Task: estimate the r2SCAN meta-GGA result for AgTa(PO4)2 in C2/m.
Answer: principal EFG component Vzz at the Ag site -17.9 ×10²¹ V/m², η of the EFG at Ag 0.00, principal EFG component Vzz at the Ta site 7.30 ×10²¹ V/m², η of the EFG at Ta 0.55, unsigned quadrupole coupling constant (QCC) of Ta 560 MHz and highest-frequency Ta NQR line 116 MHz

Task: estimate the r2SCAN meta-GGA result for MoRhNi in P63/mmc (remark: doubtful).
Answer: E_f 0.08 eV per atom

Q: What does r2SCAN meta-GGA give for monoclinic Ti₈WGa₂ in C2/m, monoclinic?
A: The atomic volume is 16.5 Å³ per atom.

Task: estimate the HSE06 hybrid DFT result for Pb substituting for Sn in VSnO2 in R-3m (25% Pb).
Answer: electronic density of states near the Fermi level (within about 0.4 eV) 0.108 states/eV per atom, spin polarisation near the Fermi level 6.23 %, cell spin magnetic moment 7.984 μB and maximum local spin moment 1.701 μB

Q: What does r2SCAN meta-GGA give for the (011) surface of InGa3O6 in P-1 (ending in Ga over O, from the bulk band edges)?
A: The surface EA is 5.61 eV.

Task: estimate the SevenNet-0 (machine-learned potential) result for tetragonal AuCd₂GaTe₄ in I4̄2m, tetragonal.
Answer: frequency of the lowest Γ-point optical mode (negative values denote imaginary frequencies) 29.97 cm^-1

Q: What does r2SCAN meta-GGA give for monoclinic YScO₂(O₂) in Cm, monoclinic?
A: The elastic stiffness constant C46 is 10.8 GPa.

Task: estimate the r2SCAN+rVV10 result for TiNb2Te6 in C2/m.
Answer: principal EFG component Vzz at the Ti site -3.28 ×10²¹ V/m², η of the EFG at Ti 0.53, unsigned quadrupole coupling constant (QCC) of Ti 19.6 MHz, highest-frequency Ti NQR line 4.08 MHz, principal EFG component Vzz at the Nb site -7.04 ×10²¹ V/m² and η of the EFG at Nb 0.39

Task: estimate the HSE06 hybrid DFT result for an O interstitial (Oᵢ) in orthorhombic MgTa₂O₆ in Pbcn, orthorhombic.
Answer: (0/+1) donor level above the valence band 1.49 eV, (0/+1) donor level below the conduction band 4.27 eV, (−2/0) transition level above the valence band 3.21 eV and (−2/0) transition level below the conduction band 2.55 eV

Task: estimate the r2SCAN+rVV10 result for monoclinic C₁₂H₁₀Br₂Se₂ in P2₁, monoclinic.
Answer: C 2p orbital occupancy per atom 3.1, H 1s orbital occupancy per atom 0.7, occupied H 1s band centre relative to the VBM -5.89 eV, Se 4p orbital occupancy per atom 3.8, Br 4p orbital occupancy per atom 5.3 and occupied Br 4p band centre relative to the VBM -2.10 eV

Q: What does r2SCAN meta-GGA give for tetragonal NaAu₃ZrTe₄ in P4̄2m, tetragonal?
A: The conduction-band effective mass is 0.44 m_e.

Q: What does r2SCAN+U give for monoclinic NiGa₂O₄ in Cm, monoclinic?
A: The convex hull distance ΔE_hull is 19 meV/atom and the calculated density is 6.14 g/cm^3.

Task: estimate the r2SCAN with HSE06 band edges result for an Ag dopant on a Ca site (Ag_Ca) in cotunnite-type CaH₂ (at the chemical potential limit most favorable to the defect) (remark: further charges may be stable).
Answer: defect formation energy ΔHD,q (q = -3, EF = EV) 13.77 eV

Q: What does r2SCAN+rVV10 give for monoclinic Sr₅SnSe₆ in C2/m, monoclinic?
A: The vibrational free energy F_vib at T = 50 K is 20 meV/atom, the vibrational free energy F_vib at T = 100 K is 14 meV/atom, the vibrational free energy F_vib at T = 200 K is -12 meV/atom, the vibrational free energy F_vib at T = 298 K is -50 meV/atom, the vibrational free energy F_vib at T = 600 K is -210 meV/atom and the vibrational free energy F_vib at T = 1000 K is -483 meV/atom.

Task: estimate the r2SCAN+rVV10 shifted to the HSE06 gap result for Sn2TeSe6 in C2/m.
Answer: refractive index at 589 nm at 39° to the c axis 3.23, index of refraction along b at a wavelength of 589 nm 3.39 and refractive index at 589 nm in a direction 26° from the a axis 3.45

Q: What does r2SCAN meta-GGA give for orthorhombic Tm₃B₅O₁₂ in Pmna, orthorhombic?
A: The G is 125 GPa and the elastic modulus (E) is 313 GPa.

Q: What does LDA+U give for tetragonal SrCu₂O₄ in I4₁/a, tetragonal?
A: The theoretical band gap Eg is 0.82 eV.

Task: estimate the r2SCAN meta-GGA result for orthorhombic La₂PdAu in Amm2, orthorhombic.
Answer: N(EF) 0.93 per eV per atom

Task: estimate the DFT-LDA result for cubic LiPbIrH₆ in F4̄3m, cubic.
Answer: atomic volume 10.2 Å³ per atom

Task: estimate the PET-OMat-S (machine-learned potential) result for Ag in Fm-3m.
Answer: atomic volume 17.9 Å³ per atom
When it is measured, the volume is 17.05 Å³/atom (293 K, diffraction).

Q: What does OFR2 give for tetragonal Sc₂Cu₂In in P4/mbm, tetragonal?
A: The electronic density of states near the Fermi level (within about 0.2 eV) is 0.745 states/eV per atom.

Q: What does r2SCAN meta-GGA give for Ta2B on Ga2AsSb(001)?
A: The γ_int is 1.31 J m-2.

Q: What does PBEsol on HSE06 bands with spin–orbit coupling give for trigonal AlSiP in P3m1, trigonal (remark: doubtful)?
A: The electron mobility averaged over all directions at 300 K is 536.9 cm²/(V s).

Task: estimate the r2SCAN meta-GGA result for tetragonal MgAg₁₂Al₃ in P4/mmm, tetragonal.
Answer: average QTAIM atomic volume of Mg 6.2 Å3, average QTAIM atomic volume of Ag 19.0 Å3 and average QTAIM atomic volume of Al 12.1 Å3